First-principles data

According to DFT (r2SCAN), Mn₁₃Si₂ (Cmmm) has a formation energy of 0.0 eV per atom.
According to r2SCAN+U, TlPuBr₅ (C2/c) has a net magnetic moment of 0.0 μB per atom.
According to r2SCAN+rVV10, PdSe₂O₅ (C2/c) has an electron mass (along c) of 1.5 m_e and an electron mass (along b) of 1.6 m_e.
At the DFT (r2SCAN) level, Sr2YMnS5 (Cmc21) (remark: may be too low, without LO-TO splitting) shows a highest phonon frequency of 377 cm-1.
At the HSE06 + spin-orbit coupling level, AlSb/GaAs0.125Sb0.875 on InAs(001) shows an electron barrier from the first layer into the second of -0.535 eV, a hole barrier from the first layer into the second of -0.398 eV, a theoretical first layer's gap of 1.419 eV and a theoretical second layer's gap of 0.487 eV.
According to r2SCAN+rVV10 with HSE06 band edges, P63/mmc WS2(0001) on P42/nmc ZrO2(101) has a valence offset (film less substrate) of 2.87 eV and a conduction offset (film less substrate) of -1.31 eV.
At the r2SCAN+rVV10 level, SrCu (P6₃/mmc) shows an interband ε2 (0.5 eV) of 61, an interband ε2 (0.75 eV) of 34, an interband ε2 (1 eV) of 20, an interband ε2 (1.25 eV) of 15, an interband ε2 (1.5 eV) of 16 and an interband ε2 (2 eV) of 6.2.
According to DFT (r2SCAN), a configurationally random alloy of GdAl₀.₂₅Sc₀.₇₅O₃ (Pnma) has a mean nearest neighbour distances (Al–O) of 1.96 Å and a mean nearest neighbour distances (Sc–O) of 2.09 Å.
According to hybrid DFT (HSE06), ZrCuGaAl (Pmmm) has a transverse speed of sound in a polycrystal of 3.412 km/s and an elastic Debye temperature of 444.4 K.
At the DFT (r2SCAN) level, SrMg2Zn2Sn2 (R-3m) shows a width of hyperbolic range of 0.00 eV and a mean interband ε2 from 800 to 2500 nm of 23.
At the r2SCAN+rVV10 level, Ni₂SbTe₂ (P6₃/mmc) shows a states at the Fermi level per eV per atom of its element (Ni 3d) of 0.41, a states at the Fermi level per eV per atom of its element (Sb 5s) of 0.044, a states at the Fermi level per eV per atom of its element (Sb 5p) of 0.16, a states at the Fermi level per eV per atom of its element (Te 5s) of 0.012 and a states at the Fermi level per eV per atom of its element (Te 5p) of 0.50.
At the DFT (r2SCAN) level, RbLi₄NbO₅ (P1̄) shows a mean Bader charge (Rb) of 0.83 e, a mean Bader charge (Li) of 0.88 e, a mean Bader charge (Nb) of 2.78 e and a mean Bader charge (O) of -1.43 e.
At the DFT (r2SCAN) level, TaRu₃ (P6̄m2) shows a phonon energy below which half of the resistivity at 77 K lies of 12 meV.
According to DFT (PBEsol), the (111) surface of K2VBr6 (Fm-3m) (11.7 Å film) has a work function of 5.4 eV.
According to DFT (PBEsol), CsPbTlBr₆ (P312) has a bulk modulus of 10 GPa.
According to r2SCAN with HSE06 band edges, interstitial O in CaGeO3 perovskite (Pnma) (remark: further charges may be stable) has a zero phonon line (electron capture at charge +1) of 2.88 eV, a relaxation energy (electron capture at charge +1) of 1.04 eV, an emission peak if radiative (electron capture at charge +1) of 1.85 eV and an emission width at 300 K (electron capture at charge +1) of 0.66 eV.
According to r2SCAN+U, GdY₃RuCl₅ (P1) has a theoretical least direct gap of 0.18 eV.
At the DFT (r2SCAN) level, Sr₂OTe (Cmcm) shows a volume of 29 Å³ per atom.
At the r2SCAN shifted to the HSE06 gap level, ZnAl2Se4 (P-42m) shows a refractive index at long wavelengths of 2.39, an electronic permittivity of 5.70, a refractive index at 589 nm of 2.51, a birefringence at long wavelengths of 0.012, a birefringence at 589 nm of 0.010 and a Abbe number of 15.
As measured, unstrained InSe (R3m) has a thermal conductivity of 0.76 W/(m K) (along c, 295 K, time-domain thermoreflectance) and a thermal conductivity of 8.5 W/(m K) (in the basal plane, 295 K, beam-offset time-domain thermoreflectance). As measured, unstrained InSe (γ, R3m) has a thermal conductivity of 0.76 W/(m K) (along c). According to rev-vdW-DF2, γ-InSe (R3m) ((0001) in-plane biaxial strain of -1%) has a lowest optical phonon at the zone centre (negative if imaginary) of 37.35 cm⁻¹, a mean lattice thermal conductivity at 300 K of 6.743 W/(m K), a lattice thermal conductivity across the c axis at 300 K of 9.401 W/(m K), a lattice thermal conductivity along the c axis at 300 K of 1.427 W/(m K) and a mean lattice thermal conductivity at 300 K with a single isotope of each element of 6.870 W/(m K).
At the DD-RSH-CAM level, the point defect F_Te in Sb₂TeSe₂ (R3m) (remark: further charges may be stable) shows a transition level above valence band (+1/-1) of 0.60 eV and a transition level below conduction band (+1/-1) of 0.02 eV.
According to DFT (r2SCAN), largely disordered BeIr deposited on a-ZrO₂, interfacial oxygen 4.5 nm⁻² (remark: a learned potential made the glass; this method failed its lab check) has an effective work function of 4.361 eV.
According to DFT (r2SCAN), Ba2BiGa11O20 (Cm) has a shear modulus of 50.8 GPa, a Young's modulus of 130 GPa, a Poisson ratio of 0.28, a density of 5.82 g/cm³, a hydrostatic bulk modulus of 97.0 GPa and a universal anisotropy index of 0.23.
According to HSE06 + spin-orbit coupling, hole-type charge carriers in maricite-type AgMgVO₄ has a Seebeck coefficient at 300 K (doping 1e+18 per cm³) of 756 μV/K, a Seebeck coefficient at 300 K (doping 1e+19 per cm³) of 558 μV/K, a Seebeck coefficient at 300 K (doping 1e+20 per cm³) of 361 μV/K and a Seebeck coefficient at 300 K (doping 1e+21 per cm³) of 172 μV/K.